Computed values

Formula & Symmetry & Case & Theory & Remark & Calculated band gap [eV] & measured \\
\hline
wurtzite magnesium selenide & - & at 3 GPa & HSE06@PBE & - & 3.81 & MgSe (zinc blende, F-43m) at ambient pressure: band gap 4.05 eV (300 K) \\
cubic BAs & F-43m & +2.4% uniaxial strain along [111] & DFT (LDA) & - & 1.02 & unstrained BAs (zincblende, F-43m): band gap 1.82 eV \\
Sr2CoAl6 & Fm-3m & - & DFT-PBE & - & 0.00 & - \\
K₂TlCl₃ & Immm, No. 71 & - & DFT-HSE06 & - & 4.82 & - \\
bismuth orthoborate & Pna2₁, No. 33 & - & DFT-HSE06 & - & 4.45 & - \\
zinc silicon nitride & P3m1, No. 156 & (0001) in-plane biaxial strain of -0.75% & HSE06@PBE & - & 2.30 & - \\
MgYAuPb & F4̄3m, No. 216 & (001) in-plane biaxial strain of +2% & HSE03 & doubtful: the step to a band edge, which was taken from another method's bands, may not hold here & 0.00 & - \\
Li6Ni2N3 & Amm2 & - & DFT-r2SCAN & - & 0.00 & - \\
MgPH & C2, No. 5 & - & DFT-HSE06 & - & 2.87 & - \\
AgBeAlTe₃ & Cc, No. 9 & - & DFT-HSE06 & - & 2.02 & - \\
Li₃CuC₆ & C2/m, No. 12 & - & DFT-PBE & - & 0.00 & - \\
ZrSnN2 & R3m & - & DFT-HSE06 & - & 1.67 & - \\
GaPSe3 & R-3 & - & HSE06+D3 & - & 2.50 & - \\
gold(I) sulfide & Pn3̄m, No. 224 & - & DFT-HSE06 & - & 2.46 & - \\
scandium niobate & P4/nbm, No. 125 & - & DFT-r2SCAN & - & 3.62 & ScNbO4 (P2/c): optical gap 4.8 eV (from a fit with excitons, not a Tauc plot, at room temperature, by diffuse reflectance, on a powder) \\
MoZnAl2 & I4/mmm & - & DFT-r2SCAN & - & 0.00 & - \\